DFT results

Pa<sub>3</sub>Ni<sub>6</sub>Ga<sub>5</sub> [Immm]
functional: r2SCAN meta-GGA
E<sub>form</sub>: -0.45 eV per atom

Li<sub>2</sub>Os<sub>3</sub>B<sub>2</sub> [Pbam]
functional: DFT (PBE)
rigidity modulus: 95 GPa
Young's modulus of elasticity: 247 GPa

WMoGe<sub>2</sub>Si<sub>2</sub> [P4mm]
functional: MACE-MPA-0 (machine-learned potential)
lowest zone-center optical phonon frequency (negative if imaginary): 112.1 cm⁻¹

Mg<sub>3</sub>GeSe<sub>4</sub> [R3m]
functional: HSE06 hybrid DFT
computed minimum direct energy gap: 0.36 eV

polar lithium osmate
functional: r2SCAN meta-GGA
D(E) averaged from about 0.2 eV below to about 0.2 eV above E<sub>F</sub>: 0.528 states/eV per atom

KCdP [P4/nmm]
functional: r2SCAN meta-GGA
ρ<sub>calc</sub>: 3.91 g/cm³
cohesion energy: 2.25 eV per atom

Gd<sub>2</sub>PtAs<sub>2</sub> [P6<sub>3</sub>/mmc]
functional: r2SCAN meta-GGA
largest atomic magnetic moment: 7.04 μB
magnetisation μ<sub>0M</sub>: 0.73 T
Fermi-level spin polarization magnitude: 31 %
energy of the lowest non-ferromagnetic order relative to the ferromagnetic state: -1 meV per magnetic atom

uranium trioxide (UO<sub>3</sub>) [P2/m]
functional: r²SCAN+rVV10
ρ<sub>calc</sub>: 7.58 g/cm³
signed distance to the hull of all other phases (positive above): 82 meV atom⁻¹
cohesion energy: 6.80 eV per atom
experimental value: UO3 (orthorhombic): density = 7.29 g/cm³

wurtzite BP [P63mc], at 16 GPa
functional: PET-OMAD-S (machine-learned potential)
V/N: 10.6 Å³ per atom
experimental value: BP (F-43m) at ambient pressure: volume = 11.77 Å³/atom (diffraction)

calcium tantalum oxynitride (CaTaO<sub>2</sub>N) [P2<sub>1</sub>2<sub>1</sub>2<sub>1</sub>]
functional: DD-r²SCANH with spin-orbit coupling
computed E<sub>gap</sub>: 3.07 eV
experimental value: CaTaO2N (alloy, Pnma): band gap = 2.6 eV

cubic boron arsenide
functional: WC
V/N: 13.9 Å³ per atom
experimental value: volume = 13.63 Å³/atom (diffraction)

LiVI<sub>3</sub> [P6<sub>3</sub>22]
functional: r²SCAN+U+rVV10
computed minimum direct energy gap: 2.80 eV

TmAgSn [P-62m]
functional: r2SCAN meta-GGA
E<sub>form</sub>: -0.59 eV per atom

Ba2AuBi [Fm-3m]
functional: r²SCAN+rVV10
ρ<sub>calc</sub>: 7.97 g/cm³
cohesion energy: 3.73 eV per atom

In<sub>2</sub>BPAs<sub>2</sub> [I-4m2]
functional: SevenNet-0 (machine-learned potential)
V/N: 22.1 Å³ per atom

ordered Sr<sub>0.2</sub>Ca<sub>0.8</sub>O [Immm]
functional: HSE06 hybrid DFT
E<sub>form</sub>: -2.93 eV per atom

RbInO<sub>2</sub> [R-3m]
functional: the Wannier-Mott model (on r²SCAN's masses and permittivity)
exciton Bohr radius (Wannier-Mott model): 7.3 Å
Wannier–Mott exciton Rydberg energy Ry*: 0.264 eV

3R-MoS2 [R3m], sheet, 5 layers
functional: DFT-LDA
cleavage energy: 0.38 J/m^2

hexagonal lanthanum oxysulfide, ε<sub>biax</sub> = +2.4% in the (0001) plane
functional: LAK
V/N: 21.0 Å³ per atom
experimental value: unstrained La2O2S (P-3m1): volume = 19.70 Å³/atom (diffraction)

ordered In<sub>0.5</sub>Al<sub>0.5</sub>N [R3m], (0001) biaxial strain, ε<sub>∥</sub> = +1%, ε<sub>⊥</sub> = 0
functional: DFT (PBEsol)
energy relative to the unstrained structure: 2.707 meV atom⁻¹
mean in-plane stress σ<sub>∥</sub> (positive = tensile): 3.655 GPa

BaAgCuTe<sub>2</sub> [P3m1]
functional: HSE06 hybrid DFT
computed minimum direct energy gap: 1.77 eV

TaWTe<sub>4</sub> [Pmn2<sub>1</sub>]
functional: r2SCAN meta-GGA
total solar absorptance of a smooth, flat surface: 59 %
plasmonic FOM (−Re ε/Im ε) at 633 nm: 0.00
633 nm reflectivity: 38 %
daylight transmittance at a film thickness of 10 nm: 41 %

B1 hafnium carbide, ε<sub>biax</sub> = -1% in the (110) plane
functional: DFT (PBE)
V/N: 12.4 Å³ per atom

Lu<sub>2</sub>RuIn [P4/mmm]
functional: PBEsol with the coupling to phonons
Sommerfeld constant γ: 4.28 mJ/(mol K²)